Computed values

hybrid DFT (HSE06) gives a MgLa₂Zn(110) slab [P4/mmm, no. 123] (10.7 Å film) a mean density of states in a window of roughly ±0.2 eV centred on E_F of 0.602 states/eV per atom.

DFT (r2SCAN) gives a NaCoPtO₄(001) slab [P4₁22, no. 91] (no spin) a surface ionization potential of 5.07 eV.

Experiment gives FeGa (R-3m) a volume of 13.33 Å³/atom (diffraction). rev-vdW-DF2 predicts that FeGa [Pm3̄m, no. 221] has an average volume per atom of 11.9 Å3/atom.

Experimentally, BaNiF4 (Cmc21) has an ordered moment of 2 μB (for Ni, approximate, moments along b). r²SCAN+U predicts that BaNiF₄ (barium nickel fluoride) [Cmc2₁, no. 36] has a largest local spin moment inside an integration sphere of 1.73 μB and a relative energy of the lowest-lying non-altermagnetic spin structure (lowest altermagnet taken as zero) of -19 meV per magnetic atom.